formula; space group; system; functional; calculated electronic band gap [eV]; experiment
triclinic CsLiCuBr4; P-1, triclinic; -; r2SCAN+rVV10; 0.7; -
K3LiPd2O6; C2/m; -; HSE06; 3.0; -
orthorhombic YSeI; Pmmn, orthorhombic; -; rVV10; 2.0; -
hexagonal-diamond germanium; -; -; HSE06; 0.4; -
monoclinic Bi2WO4(TeO3)2; C2/c, monoclinic; -; GW (G₀W₀@r2SCAN); 4.3; -
Cu2SiSe3; Cc; -; HSE06; 1.4; -
tetragonal ZrV2N3; P4/mmm, tetragonal; in the unit cell of ZrTi2N3; LDA; 0.0; -
monoclinic CuPO4; P2_1/c, monoclinic; -; r2SCAN; 0.5; -
monoclinic Ca3MgMo4O16; C2, monoclinic; -; HSEsol; 4.1; -
tetragonal MgGa2; I4/mmm, tetragonal; (110)-oriented surface, 8.6 Å slab; r2SCAN+SOC; 0.0; -
scheelite-type barium molybdate; -; start: r²SCAN; GW (G₀W₀@r2SCAN); 6.6; band gap 4.43 eV (Urbach fit of absorption edge)
Pd6Cu2B; Fm-3m; -; r2SCAN; 0.0; -